{"formula": "Bi2AlS4Cl", "sg": "P21/m", "xc": "HSE06+D3", "magnetic moment [μB/atom]": 0.00}
{"formula": "Zr3TiZn8", "sg": "R3m", "xc": "r2SCAN", "magnetic moment [μB/atom]": 0.39}
{"formula": "Ba₄Am₃O₁₀", "sg": "I4/mmm, tetragonal", "xc": "r2SCAN", "magnetic moment [μB/atom]": 0.88}
{"formula": "Ca₄Mn₂O₇", "sg": "Cmce, orthorhombic", "xc": "r2SCAN+U", "magnetic moment [μB/atom]": 0.00}
{"formula": "PtCu₂", "case": "(001) surface slab, thickness ≈ 11 Å, Ni substituted for the outermost Cu", "xc": "r2SCAN", "magnetic moment [μB/atom]": 0.21}
{"formula": "Mg₂ZnSe₆", "sg": "P2₁/c, monoclinic", "xc": "r2SCAN+rVV10", "magnetic moment [μB/atom]": 0.00}
{"formula": "cubic perovskite strontium ferrate(IV)", "sg": "Pm3̄m, cubic", "case": "ε_biax = -3% in the (110) plane", "xc": "PBEsol", "magnetic moment [μB/atom]": 0.68, "lab value": "unstrained SrFeO3 (Pm-3m): saturation moment per atom 0.7 μB (in a saturating field, 4 K, pulsed-field magnetization along [111])"}
{"formula": "Rb₄FeTeCl₁₂", "sg": "P4/mmm, tetragonal", "xc": "r2SCAN+U+rVV10", "magnetic moment [μB/atom]": 0.22}
{"formula": "K4La3CeTe8", "sg": "R-3m", "xc": "r2SCAN+rVV10", "magnetic moment [μB/atom]": 0.06}
{"formula": "La₇Pd₂S₂", "sg": "Imm2, orthorhombic", "xc": "r2SCAN", "magnetic moment [μB/atom]": 0.00}
{"formula": "Ta₃MnRh₄", "sg": "I4/mmm, tetragonal", "xc": "HSE06", "magnetic moment [μB/atom]": 0.53}
{"formula": "Pb₂MnPuO₆", "sg": "C2/m, monoclinic", "xc": "r2SCAN+U", "magnetic moment [μB/atom]": 0.00}
{"formula": "CoIr₅", "sg": "P4/mmm, tetragonal", "xc": "vdW-DF-C09", "magnetic moment [μB/atom]": 0.23}
{"formula": "Hf₂Co₃Al", "sg": "Cmmm, orthorhombic", "xc": "r2SCAN", "magnetic moment [μB/atom]": 0.34}
{"formula": "Li₄Fe₂WTeO₁₂", "sg": "P1, triclinic", "xc": "r2SCAN+U", "magnetic moment [μB/atom]": 0.00}
{"formula": "SrLaBi", "sg": "I4/mmm, tetragonal", "xc": "r2SCAN+rVV10", "remark": "the magnetic order is undecided", "magnetic moment [μB/atom]": 0.22}
{"formula": "Tl3Mn2PuSe6", "sg": "C2/m", "xc": "r2SCAN+rVV10", "magnetic moment [μB/atom]": 1.08}
{"formula": "EuLiP", "sg": "P6₃/mmc, hexagonal", "xc": "HSE06", "magnetic moment [μB/atom]": 2.33}
{"formula": "Co2HfO6", "sg": "P-31m", "xc": "r2SCAN", "magnetic moment [μB/atom]": 0.22}
{"formula": "KCuPaS₃", "sg": "Cmcm, orthorhombic", "xc": "r2SCAN", "magnetic moment [μB/atom]": 0.00}
{"formula": "InAlTe₃", "sg": "Cc, monoclinic", "xc": "r2SCAN", "magnetic moment [μB/atom]": 0.00}
{"formula": "Ho₂CoC", "sg": "P2₁/m, monoclinic", "xc": "r2SCAN", "remark": "4f moments left out", "magnetic moment [μB/atom]": 0.00}
{"formula": "La₂CuAlO₆", "sg": "R3̄, rhombohedral", "xc": "r2SCAN+U", "magnetic moment [μB/atom]": 0.00}
{"formula": "CuCo₅", "sg": "Cmmm, orthorhombic", "case": "ε_biax = +0.75% in the (100) plane", "xc": "LDA", "magnetic moment [μB/atom]": 1.31}
{"formula": "Rb₄NaGeO₃(NH)(NH₂)", "sg": "P1̄, triclinic", "xc": "r2SCAN", "magnetic moment [μB/atom]": 0.00}
{"formula": "BaBi₂Te₄", "sg": "Pnma, orthorhombic", "xc": "r2SCAN+rVV10", "magnetic moment [μB/atom]": 0.00}
{"formula": "CaFe2O(BO3)2", "sg": "R32", "xc": "r2SCAN+U", "magnetic moment [μB/atom]": 0.00}
{"formula": "SeO₄", "sg": "C2/c, monoclinic", "xc": "rVV10", "remark": "not the ground state", "magnetic moment [μB/atom]": 0.40}
{"formula": "CuTaO₃F", "sg": "P1̄, triclinic", "xc": "r2SCAN+U", "magnetic moment [μB/atom]": 0.00}
{"formula": "Ag₂AlFeCl₆I₂", "sg": "P1, triclinic", "case": "1/1 superlattice", "xc": "PBEsol", "magnetic moment [μB/atom]": 0.42}
{"formula": "TiMnTe₄", "sg": "P3̄m1, trigonal", "case": "P = 2 GPa", "xc": "HISS", "magnetic moment [μB/atom]": 0.52}
{"formula": "Ba₃Ti₂O₆", "sg": "I4/mmm, tetragonal", "xc": "r2SCAN", "magnetic moment [μB/atom]": 0.00}